compound & space group & system & theory & remark & result & observed \\
\hline
MgCu2As2 & I4/mmm & - & r²SCAN & - & field gradient Vzz (Mg) 0.59 ×10²¹ V/m²; field gradient's asymmetry (Mg) 0.00; quadrupole coupling size (Mg) 2.86 MHz; highest NQR line (Mg) 0.858 MHz; field gradient Vzz (Cu) 0.98 ×10²¹ V/m²; field gradient's asymmetry (Cu) 0.00 & - \\
MgRh$_{6}$GeAs$_{3}$ & #187 & - & r²SCAN & - & bulk modulus 192 GPa & - \\
GaPO$_{4}$(0001) [P3$_{1}$21] with a ScRh$_{3}$(111) [Pm$\bar{3}$m] overlayer & - & - & r2SCAN+rVV10 & this method failed a lab check: work of separation & work of separation 2.10 J/m² & - \\
LiEuP$_{3}$O$_{9}$ & #2 & - & r²SCAN & - & site moments (Eu) 6.77 μB & - \\
YNi$_{2}$Al$_{3}$ & #63 & - & r²SCAN & - & electrons per atom (filled shells, Y 4d) 2.2; band centre from the Fermi level (filled shells, Y 4d) -2.15 eV; electrons per atom (filled shells, Ni 3d) 8.9; band centre from the Fermi level (filled shells, Ni 3d) -2.35 eV; electrons per atom (filled shells, Al 3p) 2.4; band centre from the Fermi level (filled shells, Al 3p) -3.44 eV & - \\
NaFeF$_{3}$ & #63 & - & r2SCAN+U & - & mean Bader basin volume (Na) 7.9 Å³; mean Bader basin volume (Fe) 9.6 Å³; mean Bader basin volume (F) 13.7 Å³ & - \\
Ca$_{13}$Al$_{14}$ & #12 & - & r²SCAN & metallic, and in good metals electrons carry most of the heat & bulk over shear modulus 1.48; longitudinal sound speed 6.17 km/s; transverse sound speed 3.68 km/s; mean sound speed 4.07 km/s; Debye temperature 410 K; minimum lattice thermal conductivity 0.86 W/(m K) & - \\
gamma-Si$_{3}$N$_{4}$ & - & - & HSE06 & - & calculated least direct gap 4.80 eV & band gap = 4.8 eV (cubic spinel, powder, soft X-ray absorption and emission spectroscopy) \\
SrBe$_{6}$ON$_{4}$ & #15 & - & r²SCAN & - & nearest neighbours (Be–O) 1.56 Å; nearest neighbours (Be–N) 1.66 Å; nearest neighbours (Sr–O) 2.61 Å & - \\
amorphous La2Hf2O7 & - & interstitial Ag & HSE06 & this method missed its lab check; a learned potential made the glass & standard deviation over sites of the vertical level above valence band (charge +2 to +1) 0.21 eV; standard deviation over sites of the vertical level above valence band (charge 0 to +1) 0.50 eV; standard deviation over sites of the vertical level above valence band (charge 0 to -1) 0.37 eV; standard deviation over sites of the vertical level above valence band (charge -1 to 0) 0.35 eV & - \\
La$_{6}$RuIr$_{2}$ & #14 & Mössbauer hyperfine parameters of 193Ir & r²SCAN & - & isomer shift against Ir metal (Ir) 3.02 mm/s & - \\
PtGeF$_{6}$ & #12 & - & HSE06 & - & calculated least direct gap 3.63 eV; calculated band gap with spin-orbit coupling 3.49 eV; calculated least direct gap with spin-orbit coupling 3.49 eV & - \\
MoRh$_{2}$ & #63 & - & r²SCAN & - & shear modulus 146 GPa; Young's modulus 376 GPa; Poisson ratio 0.29; density 11.8 g/cm³; hydrostatic bulk modulus 292 GPa; universal anisotropy index 0.06 & - \\
(NH4)2NaInF6 & Fm-3m & - & r²SCAN & has imaginary modes; without LO-TO splitting & top optical phonon 3483 cm⁻¹ & - \\
ScFeSi$_{2}$ & #64 & - & r²SCAN & - & volume 14.1 Å³ per atom & - \\
ZrTa3Si4Te4 & I4mm & - & r2SCAN+D3(BJ) & - & density of states within about 0.4 eV of the Fermi level 0.352 states/eV per atom; highest zone-centre vibration of the computed cell 433.2 cm⁻¹; energy of mixing from TaSiTe and ZrSiTe in the P4/nmm structure 8.678 meV/atom & - \\
NbO$_{2}$ & #14 & - & r²SCAN & - & electron mass (along b) 0.42 m_e; electron mass (at 25° from a) 0.64 m_e; electron mass (at 25° from the normal to the ab plane) 1.3 m_e & NbO2 (I41/a): electron mass = 13 m_e \\
ZrSSe/MoSTe heterobilayer & - & - & r2SCAN+rVV10 with HSE06 band edges & unreliable, as it has next to no gap; this method failed a lab check: barrier for holes & hole barrier from the lower sheet into the upper 1.08 eV & - \\
La$_{10}$Sn$_{4}$O$_{3}$ & #139 & - & r²SCAN & - & energy of formation -1.59 eV per atom & - \\
amorphous Si–Al–La–Mg–O (26.4 at.% Si, 3.5 at.% Al, 2.8 at.% La, 2.5 at.% Mg and 64.8 at.% O) & - & - & a learned potential & - & density 2.611 g/cm³; number density 67.595 atoms/nm³; mean coordination of the cations 4.269 & - \\
Na$_{5}$CeO$_{4}$ & #12 & - & r2SCAN+U & - & volume 17.1 Å³ per atom & - \\
Am$_{2}$CuRbS$_{4}$ & Cmcm & - & HSE06 & - & calculated band gap 0.67 eV & - \\
scheelite LiHoF$_{4}$ & - & - & r²SCAN & - & nearest neighbours (Li–F) 1.88 Å; nearest neighbours (Ho–F) 2.23 Å & - \\
CeMg2Si2-type BaPd$_{2}$As$_{2}$ & - & - & r²SCAN & - & rms displacement along one axis at 0 K (Ba) 0.041 Å; rms displacement along one axis at 0 K (Pd) 0.046 Å; rms displacement along one axis at 0 K (As) 0.043 Å & - \\